According to HSE06, NiMgP₂O₇ in C2 has a clamped-ion dielectric permittivity ε(∞) of 2.84, a refractive index of 1.69, a linear birefringence of 0.022, a R (below E_g) of 0.065 and an electronic dipole polarizability of 10.6 Å³ per formula unit.

At the HSE06 level, Ru₂SeS₃ in P2₁ shows a clamped-ion dielectric permittivity ε(∞) of 12.3, a refractive index of 3.50, a linear birefringence of 0.048, a R (below E_g) of 0.309 and an electronic dipole polarizability of 17.7 Å³ per formula unit.

At the HSE06 level, Zn2SnO4 in Cmmm shows a clamped-ion dielectric permittivity ε(∞) of 3.91, a refractive index of 1.98, a linear birefringence of 0.066, a R (below E_g) of 0.108 and an electronic dipole polarizability of 9.63 Å³ per formula unit. Experimentally, Zn2SnO4 (Fd-3m) has an electronic permittivity of 4.13 (film, optical reflectance) and a refractive index of 2.

At the HSE06 level, SrSn2Te3 in Immm shows a clamped-ion dielectric permittivity ε(∞) of 17.9, a refractive index of 4.23, a linear birefringence of 1.063, a R (below E_g) of 0.381 and an electronic dipole polarizability of 41.1 Å³ per formula unit.